First-principles data

- Mg<sub>2</sub>PbZnTe<sub>4</sub> in No. 6, +1% uniaxial strain along [100]: DFT (r2SCAN) a 7.690 Å, lattice constant b 4.518 Å, c-axis length 8.714 Å, mass density 5.036 g/cm3, mean nearest-neighbor separation 2.757 Å, shortest Mg nearest-neighbour distance 2.785 Å
- Al<sub>3</sub>PAsSb in No. 156: DFT (r2SCAN) a 4.080 Å, c-axis length 10.04 Å, mass density 3.542 g/cm3, mean nearest-neighbor separation 2.454 Å, shortest P nearest-neighbour distance 2.370 Å, distance from phosphorus to the furthest atom in its first coordination sphere 2.457 Å
- CdMg4S4Se in I-4m2, -4.5% biaxial strain in the (110) plane: DFT (r2SCAN) a 4.111 Å, c-axis length 27.42 Å, mass density 3.003 g/cm3, mean nearest-neighbor separation 2.453 Å, shortest S nearest-neighbour distance 2.429 Å, distance from sulfur to the furthest atom in its first coordination sphere 2.519 Å
- AuAg<sub>4</sub>Ga in No. 38, Sn substitutional on Ga, 1 in 6: DFT (r2SCAN) a 4.723 Å, lattice constant b 2.927 Å, c-axis length 15.03 Å, avg. dopant–NN distance (12 neighbors) 2.948 Å, per-atom volume change ΔV/V<sub>0</sub> 1.274 %
- TaTe4 in C2/c, Mn substituting for Ta, 1 in 6: DFT-PBEsol a 9.207 Å, lattice constant b 9.208 Å, c-axis length 6.814 Å, avg. dopant–NN distance (8 neighbors) 2.827 Å, per-atom volume change ΔV/V<sub>0</sub> 0.427 %
- BaZnGe in No. 194, +1.6% biaxial strain in the (0001) plane: DFT (r2SCAN) a 4.495 Å, c-axis length 9.668 Å, mass density 5.406 g/cm3, mean nearest-neighbor separation 2.912 Å, shortest Zn nearest-neighbour distance 2.595 Å, distance from zinc to the furthest atom in its first coordination sphere 2.595 Å; vs lab value: unstrained BaZnGe (P63/mmc): a = 4.47, c = 9.62 Å (XRD)
- In2Te3 in Imm2: DFT-PBEsol a 4.362 Å, lattice constant b 13.046 Å, c-axis length 6.158 Å
- KAg<sub>2</sub>PS<sub>4</sub> in No. 121: DFT-PBEsol a 6.500 Å, c-axis length 8.293 Å; vs lab value: a = 6.647, c = 8.169 Å (diffraction)
- VAu in No. 129: DFT (r2SCAN) a 3.170 Å, c-axis length 6.126 Å
- alpha-tetrafluoromethane, at 6 GPa: HSE06+D3 a 7.843 Å, lattice constant b 3.849 Å, c-axis length 7.489 Å, mass density 2.940 g/cm3, mean nearest-neighbor separation 1.321 Å, shortest F nearest-neighbour distance 1.320 Å; vs lab value: CF4 (C2/c): a = 8.435, b = 4.32, c = 8.48 Å (diffraction, on the paper's own axes)
- W<sub>3</sub>Si<sub>5</sub>C<sub>8</sub> in No. 8: DFT (r2SCAN) a 19.81 Å, lattice constant b 3.185 Å, c-axis length 5.881 Å
- ScGaN2 in R-3m: DFT (r2SCAN) a 3.119 Å, c-axis length 14.87 Å, mass density 5.676 g/cm3, mean nearest-neighbor separation 2.171 Å, shortest Sc nearest-neighbour distance 2.217 Å, distance from scandium to the furthest atom in its first coordination sphere 2.217 Å
- SrCa<sub>5</sub>Te<sub>6</sub> in No. 12: DFT (r2SCAN) a 7.894 Å, lattice constant b 13.67 Å, c-axis length 7.893 Å, mass density 4.356 g/cm3, mean nearest-neighbor separation 3.185 Å, conventional unit cell angle β 109.5 deg
- RbPdF<sub>6</sub>, thin (11-20)-oriented layer, about 8 Å thick (on the ordered crystal's own axes): DFT-PBEsol a 5.109 Å, lattice constant b 6.713 Å, mean nearest-neighbor separation 2.004 Å, distance between the outermost atomic planes 6.555 Å
- YAB (YAl<sub>3</sub>B<sub>4</sub>O<sub>12</sub>) in No. 155, Ga substitutional on Al, 1 in 6: DFT (r2SCAN) a 9.315 Å, c-axis length 7.261 Å, avg. dopant–NN distance (6 neighbors) 1.962 Å, per-atom volume change ΔV/V<sub>0</sub> 1.077 %
- B2 ScAl in No. 221: DFT (LDA) a 3.307 Å; vs lab value: a = 3.45 Å (CsCl type, 298 K)